Formula	Space group	Theory	Result	experiment
NaPuSn2Cl8	P-1	r²SCAN+U	magnetic moment on the plutonium atom 4.73 μB	-
V6CoRh5	Immm	r²SCAN	magnetic moment on the cobalt atom -1.21 μB	-
YSc3	P63/mmc	r²SCAN	magnetic moment on the yttrium atom 0.33 μB; magnetic moment on the scandium atom 0.47 μB	-
Nb4FeGe3	I4/mcm	r²SCAN	magnetic moment on the iron atom 2.85 μB	-
Ba2FeSnO6	Fm-3m	r²SCAN+U	magnetic moment on the iron atom 3.66 μB	-
CsLiRhF6	P312	r²SCAN	magnetic moment on the rhodium atom 0.58 μB	-
CaCrF6	R-3	r²SCAN+U	magnetic moment on the chromium atom 1.64 μB	-
TlPb2NpCl8	Pmmm	r²SCAN+rVV10	magnetic moment on the neptunium atom 3.75 μB	-
Ce2SnS5	Pbam	r²SCAN	magnetic moment on the cerium atom 0.96 μB	ordered moment = 1.15 μB (for Ce, in the basal plane, 1.8 K, SQUID magnetometry)
CeYBiO2	I4mm	r²SCAN	magnetic moment on the cerium atom 0.75 μB	-
CuZrVS4	Imma	r²SCAN	magnetic moment on the copper atom -0.08 μB; magnetic moment on the zirconium atom 0.05 μB; magnetic moment on the vanadium atom 1.81 μB	-
YFeNi4	P-6m2	r²SCAN	magnetic moment on the yttrium atom -0.11 μB; magnetic moment on the iron atom 2.96 μB	-
Cs2NpPu2Se6	C2/m	r²SCAN+rVV10	magnetic moment on the neptunium atom 3.17 μB; magnetic moment on the plutonium atom 4.79 μB	-
Tl2Cr2TeSe6	C2/m	r²SCAN+rVV10	magnetic moment on the chromium atom 2.94 μB; magnetic moment on the tellurium atom 0.07 μB	-
EuFeTeO6	P-31c	r²SCAN+U	magnetic moment on the europium atom 6.04 μB; magnetic moment on the iron atom 3.99 μB; magnetic moment on the oxygen atom 0.07 μB	-
Co14NiIr	P4/mmm	r²SCAN	magnetic moment on the nickel atom 0.76 μB; magnetic moment on the iridium atom 0.72 μB	-